First-principles data

Calculations on ZnIn [P6$_{3}$/mmc] with r2SCAN yield a volume of 21 Å³ per atom.

Calculations on Cr on Sr's site in Ba2SrO3 [Immm] with r2SCAN with HSE06 band edges yield a unpaired electrons (charge +4) of 0.00, a unpaired electrons (charge +3) of 1, a unpaired electrons (charge +2) of 2, a unpaired electrons (charge +1) of 3, a unpaired electrons (charge 0) of 4 and a unpaired electrons (charge -1) of 5.

With PBEsol+DMFT, we obtain for AuNi$_{2}$IO$_{6}$ [R3] a largest lasting moment of a d shell in the paramagnet of 1.802 μB and a largest instantaneous moment of a d shell of 1.861 μB.

Calculations on Co$_{3}$N [P6$_{3}$22] with r2SCAN+rVV10 yield a density of states within about 0.4 eV of the Fermi level of 0.993 states/eV per atom, a spin polarisation near the Fermi level of -66.66 % and a largest spin moment on one atom of 1.314 μB.

Calculations on Sr2YbPaO6 [R-3m] with r2SCAN yield a mean Bader basin volume (Sr) of 19.2 Å³, a mean Bader basin volume (Yb) of 11.7 Å³, a mean Bader basin volume (Pa) of 15.4 Å³ and a mean Bader basin volume (O) of 16.2 Å³.

Calculations on TlVBr$_{4}$ [C2/m] with r2SCAN+U+rVV10 shifted to the HSE06 gap yield a computed onset above band gap of 0.05 eV, an onset of direct absorption at 10 per μm of 2.53 eV, a direct absorption at 589 nm of 8.9 per μm and an efficiency of an ideal solar cell 0.5 μm thick by direct absorption of 22.1 %.

With r2SCAN+rVV10, we obtain for Cmcm TiSi2(010) on Pnma SrRuO3(010) a work of separation of 4.32 J/m², a shortest distance across of 1.85 Å and a contact potential of -1.08 eV.

Calculations on Ni$_{2}$Cu$_{2}$Zn$_{3}$ [Cmmm] with r2SCAN yield an absorption of a small sphere in water (400 to 700 nm) of 21 μm²/μm³ and an absorption of a small sphere in water (700 to 1350 nm) of 4.7 μm²/μm³.

With r2SCAN, we obtain for SrAgAu$_{4}$ [F-43m] a states at Fermi level with spin-orbit coupling of 0.36 per eV per atom.

Calculations on Ca$_{2}$Cu$_{3}$O$_{5}$ [Immm] with r2SCAN and HSE06 (remark: has imaginary modes) yield an electronic permittivity of 4.99, a refractive index of 2.23, a birefringence of 0.370, a reflectance below the gap of 0.146, an electronic polarisability of 15.3 Å³ per formula unit and a highest polar longitudinal frequency of 709 cm-1.

Calculations on Zn in an interstitial position (Zn$_{i}$) in MgCd$_{3}$O$_{4}$ [P-43m] with the study of a defect (r2SCAN, against HSE06's band edges) yield a defect's formation energy in mid-gap, under the growth that favours it of -0.85 eV and an interstitial's formation energy in mid-gap, from its element of -1.61 eV.

Calculations on kesterite-type Cu$_{2}$ZnSiSe$_{4}$ with DD-RSH-CAM with spin-orbit coupling yield a computed band gap of 2.4 eV. In the lab, Cu2ZnSiSe4 (Pmn21) shows a band gap of 2.35 eV (roughly, a direct gap, at room temperature, by electrolyte electroreflectance, on a single crystal).